Experimental results

[experimental] EuAl4 (tetragonal BaAl4/ThCr2Si2 type, I4/mmm, Z = 2, 300 K, powder X-ray diffraction): conventional cell volume = 216.2 Å³, or 21.62 Å³ per atom
[experimental] InRh (Pm-3m, Z = 1): conventional cell volume = 32.65 Å³, or 16.32 Å³ per atom
[experimental] Bi (A7, R-3m, hexagonal axes, 6 atoms per cell): conventional cell volume = 209.9 Å³, or 34.99 Å³ per atom
[experimental] CoH8C4S4N6 (P-1, 23 atoms per cell, 293 K, diffraction): conventional cell volume = 282.4 Å³, or 12.28 Å³ per atom
[experimental] PrH2 (Fm-3m, 12 atoms per cell): conventional cell volume = 168 Å³, or 14.00 Å³ per atom
[experimental] Rb2CO3 (P21/c, 24 atoms per cell, diffraction): conventional cell volume = 431.3 Å³, or 17.97 Å³ per atom
[experimental] AlPO4 (berlinite (α-quartz type), P3121, Z = 3, 298 K, X-ray diffraction): conventional cell volume = 232 Å³, or 12.89 Å³ per atom
[experimental] Al2SiO5 (Pnnm, 32 atoms per cell, 298 K, diffraction): conventional cell volume = 342.4 Å³, or 10.70 Å³ per atom
[experimental] C5H6O5NCl (P-1, 36 atoms per cell, 291 K, diffraction): conventional cell volume = 380.3 Å³, or 10.56 Å³ per atom
[experimental] HoAlO3 (Pnma, 20 atoms per cell, diffraction): conventional cell volume = 203.3 Å³, or 10.17 Å³ per atom
[experimental] Co2TiSn (Fm-3m, Z = 4, 298 K): conventional cell volume = 224 Å³, or 14.00 Å³ per atom
[experimental] SiO2 (α-cristobalite, P41212, 12 atoms per cell): conventional cell volume = 171.2 Å³, or 14.27 Å³ per atom
[experimental] Rb2PdCl4 (P4/mmm, 7 atoms per cell, single crystal, single-crystal X-ray diffraction): conventional cell volume = 228.5 Å³, or 32.64 Å³ per atom
[experimental] H10PdC6S4 (P4/n, Z = 4, 293 K, diffraction): conventional cell volume = 1056 Å³, or 12.57 Å³ per atom
[experimental] SmInAu2 (Fm-3m, Z = 4): conventional cell volume = 339 Å³, or 21.19 Å³ per atom
[experimental] NbSe3 (P21/m, 24 atoms per cell, diffraction): conventional cell volume = 509.9 Å³, or 21.24 Å³ per atom
[experimental] N2 (hcp (A3), P63/mmc, 4 atoms per cell): conventional cell volume = 94.23 Å³, or 23.56 Å³ per atom
[experimental] CoK6S4 (Na6ZnO4 type, P63mc, Z = 2): conventional cell volume = 631.6 Å³, or 28.71 Å³ per atom
[experimental] Bi2PbS4 (Pnma, 28 atoms per cell, diffraction): conventional cell volume = 700.8 Å³, or 25.03 Å³ per atom
[experimental] BaMnGe (P4/nmm, 6 atoms per cell, diffraction): conventional cell volume = 160.4 Å³, or 26.73 Å³ per atom
[experimental] WC (hexagonal, P-6m2, 2 atoms per cell): conventional cell volume = 20.83 Å³, or 10.41 Å³ per atom
[experimental] CeVO4 (I41/amd, Z = 4): conventional cell volume = 355.6 Å³, or 14.82 Å³ per atom
[experimental] V5Si3 (tetragonal, I4/mcm, Z = 4): conventional cell volume = 422.7 Å³, or 13.21 Å³ per atom
[experimental] Rb2S (Fm-3m, Z = 4): conventional cell volume = 447.7 Å³, or 37.31 Å³ per atom